Computed values

Formula; Symmetry; Case; Method; Result; measured
Au4Sn2Sb; P21/m; -; r2SCAN; "plasma energy ħω_p 5.04 eV; Fermi velocity vF (rms) 6.90 ×10⁵ m/s; electrical resistivity times electron MFP 14.6 ×10⁻¹⁶ Ω m²; lowest Drude plasma frequency 4.55 eV; maximum plasma frequency 5.80 eV; resistivity × MFP along the best axis 10.9 ×10⁻¹⁶ Ω m²"; -
Cu2Cd Laves phase; P63/mmc; -; r2SCAN; K0 118 GPa; -
PdGeS3; C2/m; missing Pd atom (V(Pd)); HSE06; "double donor level (1+/2+) above Ev 0.28 eV; double donor level (1+/2+) below Ec 1.95 eV; donor level (0/1+) above Ev 0.30 eV; donor level (0/1+) below Ec 1.92 eV; acceptor level (1-/0) above Ev 0.98 eV; acceptor level (1-/0) below Ec 1.24 eV"; -
SrLaCuS3; Pnma; -; HSE06; calculated bandgap 2.39 eV; SrLaCuS3 (alloy, Pnma): band gap 1.86 eV (diffuse reflectance)